Computed values

## LiZr(CO3)(PO4) [P2_1]
r2SCAN + SOC results
r2SCAN+SOC band gap: 5.00 eV

## Cs2ReH9 [P-62m]
r2SCAN + SOC results
r2SCAN+SOC band gap: 5.14 eV

## AsSe2 [C2/m]
r2SCAN + SOC results
r2SCAN+SOC band gap: 0.75 eV

## C20H22N4O6 [P-1]
r2SCAN + SOC results
r2SCAN+SOC band gap: 2.53 eV

## RbPaTe3 [P6_3/mmc]
r2SCAN + SOC results
r2SCAN+SOC band gap: 0.17 eV

## Ga2O3 [R-3]
r2SCAN + SOC results
r2SCAN+SOC band gap: 3.53 eV
lab value: Ga2O3 (C2/m): optical gap = 4.92 eV (the energy of the lowest exciton, at an unstated temperature, by spectroscopic ellipsometry, on a single crystal)

## Ba2Bi2O2Te3 [C2/m]
r2SCAN + SOC results
r2SCAN+SOC band gap: 0.84 eV

## LiY(CN2)2 [Pbcn]
r2SCAN + SOC results
r2SCAN+SOC band gap: 4.03 eV

## U3O8(OH)2 [P-1]
r2SCAN + SOC results
r2SCAN+SOC band gap: 2.00 eV

## K4CdO3 [Cc]
r2SCAN + SOC results
r2SCAN+SOC band gap: 1.51 eV

## Zn3P2S8 [P-3m1]
r2SCAN + SOC results
r2SCAN+SOC band gap: 2.17 eV
lab value: Zn3P2S8 (P-4n2): band gap = 3.12 eV (optical)

## YBe3P3 [R-3]
r2SCAN + SOC results
r2SCAN+SOC band gap: 0.54 eV

## elpasolite Cs2NaScF6 [Fm-3m]
r2SCAN + SOC results
r2SCAN+SOC band gap: 7.62 eV

## CsPb(HF2)3 [R-3]
r2SCAN + SOC results
r2SCAN+SOC band gap: 4.94 eV

## C14H8Se2 [P2_1/c]
r2SCAN + SOC results
r2SCAN+SOC band gap: 2.55 eV

## C14H19N3 [P2_1]
r2SCAN + SOC results
r2SCAN+SOC band gap: 3.26 eV